DFT results

MgZn2S3 in I-4m2, No. 119 was studied in HSE06@PBE, where its computed band gap equals 3.65 eV.
K2Pt3S4 in R-3m was studied in HSE06, where its computed band gap equals 2.60 eV.
Within GW (G0W0@PBE), rocksalt calcia (-1.6% uniaxial strain along [111]) is found to have a computed band gap of 5.89 eV. When unstrained CaO (Fm-3m) is measured, the band gap is 7.0 eV.
Zr3Tl2N2 in P63mc was studied in HSE06, where its computed band gap equals 0.00 eV.
Within r2SCAN, BePdS2 in P-4m2, No. 115 is found to have a computed band gap of 0.77 eV.
Ga2BiBr in R3m was studied in GLLB-SC, where its computed band gap equals 0.98 eV.
Within HSE06@PBE, lithium iodate (LiIO3) in P6_3, No. 173 (+1% biaxial strain in the (0001) plane) is found to have a computed band gap of 5.10 eV. In the lab, unstrained LiIO3 (P63) shows a band gap of 4.43 eV (experimental indirect gap at room temperature).
Within LDA, TiCoAs in F-43m, No. 216 (on the lattice of TiCoSb) is found to have a computed band gap of 1.20 eV.
Within r2SCANh, CoIBr in I2_12_12_1, No. 24 is found to have a computed band gap of 2.99 eV.
Within PBE+D3(BJ), copper(II) oxide (CuO) in P6_3/mmc, No. 194 (at 1.5 GPa) is found to have a computed band gap of 0.00 eV.
Within r2SCAN, Li2CoO2 in P-4m2 is found to have a computed band gap of 1.52 eV.
Within PBE, zincblende beryllium telluride (+2.25% biaxial strain in the (001) plane, other dimensions held) is found to have a computed band gap of 1.85 eV. Experimentally, unstrained BeTe (zinc blende, F-43m) has a band gap of 2.8 eV (300 K, indirect, optical reflection).
Within HSE06@PBE, zincblende magnesia is found to have a computed band gap of 5.26 eV. In experiments on MgO (magnesia, Fm-3m), the band gap is 7.8 eV.
Within GLLB-SC, potassium tantalum oxide (KTaO3) in Pm-3m, No. 221 is found to have a computed band gap of 4.44 eV. In the lab, KTaO3 (Pm-3m) shows a band gap of 3.6 eV (perovskite).
Lu2ZnTiO6 in R3, No. 146 was studied in HSE06, where its computed band gap equals 5.07 eV.
CsLaTe4 in P4/nbm was studied in r2SCAN+rVV10, where its computed band gap equals 0.71 eV.
Cs3Pb2F7 in Cmc2_1, No. 36 was studied in r2SCAN, where its computed band gap equals 4.36 eV.
NaMnSb in P4/nmm, No. 129 was studied in HSE06, where its computed band gap equals 1.28 eV.
Al in Fm-3m (at 3 GPa) was studied in r2SCAN, where its computed band gap equals 0.00 eV. Experimentally, Al (Fm-3m) at ambient pressure has a band gap of 0 eV (a metal, no gap).
cubic aluminium phosphide was studied in GW (G0W0@LDA), where its computed band gap equals 2.38 eV. When it is measured, the band gap is 2.45 eV (300 K, indirect absorption edge).
Ni11P5 in R3 was studied in r2SCAN, where its computed band gap equals 0.00 eV.
SrCaSi in Pnma, No. 62 was studied in G0W0 with spin-orbit coupling, where its computed band gap equals 1.00 eV.
Na2NiS2 in Cmc2_1, No. 36 was studied in HSE06, where its computed band gap equals 2.40 eV.
Within HSE06, PbHfF8 in P4/mmm, No. 123 is found to have a computed band gap of 4.25 eV.
Within r2SCAN, K2BaPo2 in P-3m1, No. 164 is found to have a computed band gap of 2.08 eV.
LaAlCrS4 in I4/mcm was studied in r2SCAN+rVV10, where its computed band gap equals 1.57 eV.
Within HSE06+D3, scandium tribromide (ScBr3) in P6_3/mmc, No. 194 is found to have a computed band gap of 3.13 eV. When ScBr3 (R-3) is measured, the optical gap is 3.5 eV (p to d band edge, approximate, optical absorption).
Within HSE06, TbAgTe2 in P-421m (remark: 4f levels left out) is found to have a computed band gap of 1.46 eV.
CsOsO3F3 in P-1, No. 2 was studied in r2SCAN+rVV10, where its computed band gap equals 3.04 eV.
löllingite-type ruthenium diarsenide (+0.75% uniaxial strain along [010]) was studied in PBE, where its computed band gap equals 0.45 eV. As measured, unstrained RuAs2 (Pnnm) has an optical gap of 0.8 eV (300 K, direct, approximate).
Within r2SCAN, YSc2N3 in Immm is found to have a computed band gap of 0.41 eV.
ScAgH in P4/nmm was studied in r2SCAN, where its computed band gap equals 0.00 eV.